Computed values

crystal & symmetry & case & measured & functional & remark & result \\
\hline
BaO$_{8}$V$_{3}$ & #11 & absolute temperature 300 K & - & r2SCAN+U & - & κ$_{L}$,c 0.89 W/(m K) \\
Ca$_{2}$GePd & #38 & - & - & r²SCAN & - & energy width ΔE of the hyperbolic window 0.22 eV; absorptive part ε$_{2}$ of the interband dielectric function averaged from 800 to 2500 nm 9.4 \\
Pd8Ga2Sb & C2/m & - & - & r²SCAN & - & Sb 5s orbital occupancy per atom 1.5; mean energy of the filled antimony 5s states measured from the Fermi level -10.33 eV; Sb 5p orbital occupancy per atom 3.2; mean energy of the filled antimony 5p states measured from the Fermi level -4.48 eV \\
AgF$_{9}$K$_{3}$Zn$_{2}$ & #164 & - & - & r²SCAN & - & Fermi-level DOS projected onto Ag 4d orbitals (per eV per Ag atom) 1.33; Fermi-level DOS projected onto Zn 3d orbitals (per eV per Zn atom) 0.064; Fermi-level DOS projected onto F 2p orbitals (per eV per F atom) 0.10 \\
CsAlTiO4 & Imm2 & - & CsAlTiO4 (alloy, Imma): refractive index = 1.725 (at 589 nm, middle principal value, immersion) & r2SCAN shifted to the HSE06 gap & - & long-wavelength refractive index 1.69; optical dielectric constant 2.85; refractive index at a wavelength of 589 nm 1.71; birefringence in the long-wavelength limit 0.024; 589 nm birefringence 0.026; Abbe number (ν$_{d}$) 42 \\
amorphous Hf$_{19.7}$Si$_{14.9}$O$_{57.5}$N$_{7.8}$ & - & - & - & r2SCAN+rVV10 & a learned potential made the glass; this method failed its lab check; its conductivities tend to be low & AF thermal conductivity at 300 K 0.667 W/(m K); thermal diffusivity α at 300 K 0.298 mm²/s \\
HfS$_{32}$Sn$_{15}$ (21-31) & #166 & - & - & r²SCAN & may be polar & specific surface energy 0.46 J m⁻² \\
CoTa2F12 & P-1 & - & - & HSE06 & - & largest absolute integrated magnetization in any Co atomic sphere 2.66 μ_B \\